First-principles data

* Br6 Ga1 In1 Th1 (space group P-31c, No. 163): r2SCAN+rVV10 nearest-neighbour bond length d(Th–Br) 2.85 Å, nearest-neighbour bond length d(Ga–Br) 3.06 Å, nearest-neighbour bond length d(In–Br) 3.24 Å
* B21 Cs1 Na8 O36 (space group I-4, No. 82), point defect Vac_Cs, at the chemical potential limit most favorable to the defect: r2SCAN with HSE06 band edges (remark: further charges may be stable) defect formation energy with EF halfway between the VBM and CBM 0.57 eV
* Ba3 Ge2 S7 (space group P2₁/c, No. 14): HSE06 theoretical electronic band gap 3.52 eV
* Fe2As (space group P4/nmm): rev-vdW-DF2, Reuss's bound, as under hydrostatic pressure B0 148 GPa [lab value: bulk modulus 168.6 GPa (high-pressure synchrotron X-ray diffraction)]